First-principles data

formula & symmetry & case & functional & remark & result & expt. \\
\hline
Ga$_2$SeS & No. 160 & - & PET-OMat-S+D3(BJ) (machine-learned potential) & - & formation energy -0.63 eV/atom & - \\
K$_2$GeAs$_2$ & No. 72 & $\mathrm{Vac_{As}}$ center & r2SCAN+rVV10 with HSE06 band edges & - & emission width at 300 K (hole capture at charge -1) 0.28 eV & - \\
Pd$_8$SiBi$_2$ & No. 12 & - & r2SCAN meta-GGA & - & interband ε2 (3 eV) 10; interband ε2 (5 eV) 7.2 & - \\
AlGaIrCo & No. 99 & - & r2SCAN meta-GGA & - & resistivity times mean free path along worst axis 21.1 ×10⁻¹⁶ Ω m²; spin polarisation of current 1 % & - \\
C12H12Br2N4O3 & P21 & - & r2SCAN+rVV10 & - & mean Bader basin volume (C) 7.9 Å³; mean Bader basin volume (H) 5.4 Å³; mean Bader basin volume (O) 17.3 Å³; mean Bader basin volume (N) 12.4 Å³; mean Bader basin volume (Br) 36.2 Å³ & - \\
Li3Tl & Fm-3m & - & r2SCAN meta-GGA & - & bulk modulus 25 GPa & - \\
Ag2Al & Pnma & - & r2SCAN meta-GGA & - & nearest neighbours (Ag–Al) 2.76 Å & - \\
In$_3$Se$_2$S$_2$ & No. 12 & - & r2SCAN meta-GGA & - & formation energy -0.67 eV/atom & - \\
TiZr$_3$Ba$_4$O$_{12}$ & No. 107 & $\mathrm{Vac_{O}}$ center, site at 0 0 -0.0, multiplicity 2, Wyckoff letter a & r2SCAN with HSE06 band edges & further charges may be stable; By its imaginary polar vibration the perfect crystal would distort at 0 K, and these numbers are for the undistorted form & unpaired electrons (charge +2) 0.00; unpaired electrons (charge +1) 1 & - \\
LiH$_2$AsO$_4$ & No. 33 & - & r2SCAN meta-GGA & - & elastic constant (C44) 19.8 GPa; elastic constant (C55) 16.8 GPa; elastic constant (C66) 19.5 GPa & - \\
Ga$_2$Ag$_2$Te$_3$Se (110) surface & No. 5 & top layer Ag, then Te, from the bulk band edges & r2SCAN+rVV10 & - & surface ionization energy 5.17 eV & - \\
Hf$_3$S$_5$Te & No. 156 & - & GAM & doubtful & density of states within about 0.4 eV of the Fermi level 0.204 states/eV per atom & - \\
Cs2PuO2(OH)2 & P-1 & - & r2SCAN shifted to the HSE06 gap & - & refractive index at long wavelengths 1.81; electronic permittivity 3.28; refractive index at 589 nm 1.87; birefringence at long wavelengths 0.281; birefringence at 589 nm 0.393; Abbe number 11 & - \\
Zr$_3$O$_3$N$_2$ & No. 63 & - & HSE06 hybrid DFT & - & theoretical band gap 4.08 eV & - \\
amorphous 58.3ZnO–19Ga$_2$O$_3$–22.6SnO$_2$ (mol%) & - & - & r2SCAN+rVV10 & a learned potential made the glass & density 5.725 g/cm³; Young's modulus 105.611 GPa; mean coordination of the cations 4.700; mean bond length 1.983 Å; formation energy -1.756 eV/atom & - \\
In$_7$AgY$_8$O$_{24}$ & No. 2 & - & r2SCANh & - & theoretical band gap 1.60 eV & - \\
InFeLa & No. 12 & - & r2SCAN meta-GGA & - & Neel temperature 363 K; mean field temperature 815 K; Curie Weiss temperature 731 K; magnon bandwidth 454 meV & - \\
Zn$_3$As$_2$ & No. 137 & - & B3LYP & - & theoretical least direct gap 0.92 eV & Zn3As2 (I41/acd): band gap = 1.0 eV \\
AgNiS$_2$O$_8$ & No. 2 & - & r2SCAN meta-GGA & - & theoretical band gap 0.14 eV & - \\
Pd$_{12}$Co$_3$Ti$_4$Sc & No. 160 & - & DFT (PBEsol) & - & shear modulus 87 GPa; Young's modulus 227 GPa & - \\
Ga$_2$Al$_2$PBi$_3$ & No. 38 & - & DFT (PBEsol) & - & lowest optical phonon at the zone centre (negative if imaginary) 23.79 cm⁻¹ & - \\
Zr$_3$Ni on a-Al$_2$O$_3$ & - & - & r2SCAN with HSE06 band edges & a learned potential made the glass; doubtful & hole barrier 4.69 eV & - \\
SnRh$_3$ & No. 139 & - & r2SCAN meta-GGA & - & bulk modulus 222 GPa & - \\
AlMn$_8$Ti$_7$ & No. 221 & - & r2SCAN meta-GGA & - & magnetic moment 0.55 μB/atom & - \\
BaCr$_3$B$_4$O$_{12}$ & No. 155 & - & r2SCAN+U & - & magnetisation 0.46 T; spin polarisation at Fermi level 100 % & - \\
KRbSiSeS$_2$ & No. 12 & - & r2SCAN+rVV10 & - & energy above hull 3 meV/atom; cohesive energy 3.83 eV/atom; density 2.81 g/cm³ & - \\
PdIrBa$_2$N & No. 123 & - & HSE06 hybrid DFT & - & theoretical band gap with spin-orbit coupling 0.00 eV & - \\
heidornite (Na$_2$Ca$_3$B$_5$O$_{18}$S$_2$H$_2$Cl) & - & $\mathrm{Mg_{Na}}$ center, optimal growth conditions for forming the defect & r2SCAN with HSE06 band edges & - & formation energy with Fermi level at valence band top (charge +1) -2.00 eV; formation energy with Fermi level at valence band top (charge 0) 4.42 eV; formation energy with Fermi level at valence band top (charge -1) 11.19 eV & - \\
Fe6GaGe & P4/mmm & - & r2SCAN + spin-orbit coupling & - & magnetic anisotropy constant -0.88 MJ/m³; magnetic anisotropy energy -0.089 meV per magnetic atom; spin magnetisation 1.81 T & - \\
amorphous La$_{20}$Al$_{20}$O$_{60}$ & - & $\mathrm{Zr_{La}}$ center, mean value for the sites sampled & HSE06 hybrid DFT & this method missed its lab check; a learned potential made the glass; only 1 of 6 sites gave a value & vertical level above valence band (charge 0 to -1) 5.49 eV; vertical level below conduction band (charge 0 to -1) -0.12 eV & - \\
Au3Ga3Se4Te2 & - & sheet, on the lattice of In3Ga3Se4Te2 & DFT (PBEsol) & doubtful & work function 5.41 eV & - \\
Y2Mn3OsSi4 & P-4m2 & - & PBEsol+DMFT & - & largest lasting moment of a d shell in the paramagnet 2.496 μB; largest instantaneous moment of a d shell 2.884 μB & - \\